First-principles data

Crystal & Symmetry & Case & experiment & Functional & Remark & Result \\
\hline
orthorhombic ScWMo & Imma & - & - & r2SCAN meta-GGA & - & partial DOS of Sc 3d states at E_F per eV and Sc atom 1.08; partial DOS of W 5d states at E_F per eV and W atom 0.77; partial DOS of Mo 4d states at E_F per eV and Mo atom 0.80 \\
tetragonal KNaAmTaO5 & P4/nmm & - & - & r2SCAN meta-GGA & - & potassium electric field gradient (V_zz) 1.97 ×10²¹ V/m²; asymmetry parameter η of the K EFG tensor 0.00; magnitude of the K quadrupole coupling constant 2.87 MHz; highest zero-field quadrupole resonance frequency of the K nuclei 1.43 MHz; sodium electric field gradient (V_zz) 0.73 ×10²¹ V/m²; asymmetry parameter η of the Na EFG tensor 0.00 \\
rhombohedral Pd3In2S2 & R-3m & - & - & r2SCAN meta-GGA & - & mean atomic volume 19.0 Å^3/atom \\
monoclinic Ba2VF6 & P21/c & - & - & HSE06 hybrid DFT & - & calculated minimum direct band gap 3.89 eV \\
tetragonal SrCa5Cd4 & P4/mmm & - & - & r2SCAN meta-GGA & - & reflectance at a wavelength of 450 nm 51 %; reflectance at a wavelength of 550 nm 54 %; reflectance at a wavelength of 633 nm 62 %; reflectance at a wavelength of 650 nm 64 % \\
tetragonal TaNbMo6 & P4/mmm & m/n superlattice, m = 1, n = 1 & - & r2SCAN meta-GGA & - & near-Fermi-level density of states (DOS, window half-width ≈ 0.4 eV) 0.489 states/eV per atom \\
trigonal Ag2SrO2 & P-3m1 & - & - & DFT (PBEsol) & - & near-Fermi-level density of states (DOS, window half-width ≈ 0.2 eV) 0.489 states/eV per atom; G_VRH 29.07 GPa; VRH Young's modulus 79.38 GPa; elastic tensor component C11 136.3 GPa; elastic tensor component C12 67.68 GPa; elastic tensor component C13 89.33 GPa \\
monoclinic Ba2CdB2O6 & C2/m & - & - & DFT (PBEsol) & - & lowest ω_opt(Γ) (< 0 if imaginary) 86.58 cm-1; average high-frequency dielectric constant 3.667; zero-frequency electronic refractive index (directional average) 1.915 \\
tetragonal KTeOF3 & P42/n & - & - & r2SCAN + spin-orbit coupling & - & spin splitting ΔE_VB 0.00 meV; valence-band spin-splitting constant 0.00 eV Å; conduction-band spin splitting 0.00 meV; spin-splitting strength α in the conduction band 0.00 eV Å \\
rhombohedral Y4Ge3S12 & R3c & - & - & r2SCAN meta-GGA & - & energy separation ΔE to the next valence band 0.00 eV \\
orthorhombic SiI2(102) slab & Pnma & - & - & r2SCAN+rVV10 & - & surface formation energy 0.14 J/m^2 \\
monoclinic BaNdInO4 & P21/c & - & - & r2SCAN meta-GGA & - & bulk/shear modulus ratio 2.30; longitudinal wave velocity 5.07 km s⁻¹; transverse elastic wave velocity v_t 2.66 km s⁻¹; Debye-averaged speed of sound 2.98 km s⁻¹; characteristic Debye temperature Θ 352 K; minimum lattice thermal conductivity 0.91 W/mK \\
monoclinic Er5O4(SeO3)2Cl3 & C2/m & - & - & r2SCAN meta-GGA & 4f levels left out & distance to the convex hull 9 meV/atom; density ρ 6.70 g cm⁻³ \\
orthorhombic Li4Ca(BO3)2 & Pnnm & for T = 300 K & - & r2SCAN meta-GGA & - & frequency below which phonons contribute 50% of κ_L in 100 nm grains 90 cm-1; frequency below which phonons contribute 90% of κ_L in 100 nm grains 238 cm-1 \\
monoclinic Ga6AlP2As5 & Cm & Si(P) (next to 1 Al and 3 Ga), 1 in every 6 substituted & - & r2SCAN meta-GGA & - & calculated largest energy gap near the Fermi level 1.448 eV; calculated energy gap between occupied and unoccupied states 0.000 eV \\
orthorhombic AsO2 & Pnma & F(O), Wyckoff position 4c at (0.41, 0.25, 0.44) & - & DD-RSH-CAM & - & (+/-) thermodynamic transition level above the valence band edge 3.92 eV; (+/-) thermodynamic transition level below the conduction band edge 3.29 eV \\
trigonal Ba3ZnRu2O9 & P-3m1 & for T = 600 K & - & r2SCAN meta-GGA & - & frequency below which phonons contribute 50% of κ_L in 100 nm grains 81 cm-1; frequency below which phonons contribute 90% of κ_L in 100 nm grains 306 cm-1 \\
triclinic K2U3O8(TeO3)2 & P-1 & - & - & r2SCAN meta-GGA & - & K 3p electron count per atom (filled states) 6.0; barycentre of the filled part of the K 3p band referenced to the valence band edge E_v -11.37 eV; U 6d electron count per atom (filled states) 1.7; barycentre of the filled part of the U 6d band referenced to the valence band edge E_v -3.38 eV; U 5f electron count per atom (filled states) 2.5; barycentre of the filled part of the U 5f band referenced to the valence band edge E_v -1.88 eV \\
chalcopyrite MgSiN2 & - & - & MgSiN2 (Pna21): static permittivity = 10 (powder) & r2SCAN meta-GGA & - & static ε_r 8.5 \\
scheelite-type RbIO4 & - & H(i) & - & r2SCAN with HSE06 band edges & - & number of unpaired spins in charge state +1 0.00; number of unpaired spins in charge state 0 1; number of unpaired spins in charge state -1 0.00 \\
Sr2Rh3ZnGa4 & P-4m2 & - & - & r2SCAN meta-GGA & - & first-neighbor distance r(Rh–Ga) 2.51 Å; first-neighbor distance r(Zn–Ga) 2.54 Å; first-neighbor distance r(Sr–Ga) 3.30 Å \\
LuBi3O6 & Ia-3 & - & - & r2SCAN meta-GGA & - & magnetization M 0.00 Bohr magnetons per atom \\
monoclinic KFe2(PO4)2 & P21/c & - & - & r2SCAN+U & - & magnetization M 0.00 Bohr magnetons per atom \\
trigonal Mg3Ag4In2 & P-3m1 & - & - & r2SCAN meta-GGA & - & bare plasma frequency ω_pl 6.66 eV; rms electron group velocity at E_F 12.8 ×10⁵ m/s; ρλ 14.5 ×10⁻¹⁶ Ω m²; smallest principal plasma frequency 5.85 eV; maximum plasma frequency 7.04 eV; product of resistivity and electron mean free path along the most favourable axis 13.2 ×10⁻¹⁶ Ω m² \\
rhombohedral Ti2Co3Sn2 & R3m & - & - & r2SCAN meta-GGA & - & mean atomic volume 15.2 Å^3/atom \\
tetragonal VCuSb & P4/nmm & - & - & r2SCAN meta-GGA & - & reflectance at a wavelength of 450 nm 49 %; reflectance at a wavelength of 550 nm 47 %; reflectance at a wavelength of 633 nm 48 %; reflectance at a wavelength of 650 nm 49 % \\
rhombohedral Cu4Sn7S16 & R3m & - & - & r2SCAN meta-GGA & - & average Bader volume per Cu atom 14.3 Å3; average Bader volume per Sn atom 14.7 Å3; average Bader volume per S atom 25.7 Å3 \\
tetragonal CdSiSb2 & I-42d & - & - & strained cells' levels (r2SCAN, without spin-orbit coupling) & - & hole deformation potential Ξ_h 1.4 eV \\
tetragonal MnCo3Al4 & P4/mmm & - & - & r2SCAN meta-GGA & - & spin-spiral energy gain over the lowest collinear state 0.0 meV per magnetic atom; spin-spiral rotation angle per unit length 0 ° per nm; departure from collinearity between the closest mutually rotated neighbouring moments in the spiral 0.00 °; proportion of the spin-twist energy penalty cancelled by competing interactions 15 % \\
Sr4Bi2O & I4/mmm & - & - & r2SCAN shifted to the HSE06 gap + spin-orbit coupling & - & static refractive index n(0) 2.91; high-frequency dielectric constant 8.46; refractive index at a wavelength of 589 nm 3.30; birefringence in the long-wavelength limit 0.137; birefringence value (Δn) at λ = 589 nm 0.297; direct absorption onset at α = 1 μm⁻¹ 1.15 eV \\
cubic Mg3AuIn & Pm-3m & - & - & r2SCAN meta-GGA & - & unscreened Drude ħω_p 6.29 eV; first (lowest) plasmon energy 11.46 eV; −Re(ε)/Im(ε) at a wavelength of 633 nm 1.6; total solar absorptance of an opaque surface 19 %; visible transmittance T_vis at a film thickness of 10 nm 25 %; average interband ε₂ between 800 and 2500 nm 65 \\
rhombohedral TiSb3(PO4)6 & R3 & - & - & r2SCAN+U & - & distance to the convex hull 20 meV/atom; density ρ 3.56 g cm⁻³; DFT+SOC formation energy -2.266 eV atom⁻¹ \\